Calculated properties

formula	symmetry	case	method	remark	result	measured
CoNbO4	C2/m	at 600 K	r2SCAN+U	-	a-axis κ_ph within one 100 nm crystallite 6.7 W/mK; lattice contribution to the thermal conductivity along b within one grain of size 100 nm 10 W/mK; κ_L ∥ c (within one 100 nm grain) 7.2 W/mK	-
hexagonal Ti (10-11)/orthorhombic ScGe (010), coincidence cell 3	-	-	r2SCAN+rVV10	-	interfacial work of separation 2.89 J m-2; shortest interfacial contact distance 2.61 Å; contact potential difference 1.42 eV	-
Ca2P3Pd7Zn	I-4m2	-	r2SCAN	-	ΔH_f -0.8 eV atom⁻¹	-
ordered CaMg0.5Zn1.5	P63/mmc	-	r2SCAN	-	plasma frequency 4.77 eV; RMS Fermi velocity 5.97 ×10⁵ m/s; λ × ρ_0 13.9 ×10⁻¹⁶ Ω m²; ω_p,min 4.39 eV; largest principal plasma frequency 4.95 eV; resistivity–mean free path product along the best axis 13.5 ×10⁻¹⁶ Ω m²	-
Al4HfSc	F-43m	-	r2SCAN	-	volume per atom 17 Å^3/atom	-
CdHg2S3	Cc	V_S center, site 4a at 0.37 0.42 0.12	r2SCAN+rVV10 with HSE06 band edges	further charges may be stable	transition level (2+/0) above E_v 0.74 eV; transition level (2+/0) below E_c 0.21 eV	-
MnFe3	P63/mmc	(0001) surface, ending in MnFe3 over MnFe3	r2SCAN	-	Δz of surface Mn (positive away from the slab center) 0.28 Å; Δz of surface Fe (positive away from the slab center) -0.10 Å	-
KFeO2	Pbca	-	r2SCANh	-	unit cell dimension a 5.572 Å; length of lattice vector b 11.181 Å; lattice parameter c 15.877 Å	a = 5.577, b = 11.227, c = 15.89 Å (diffraction, on the paper's own axes)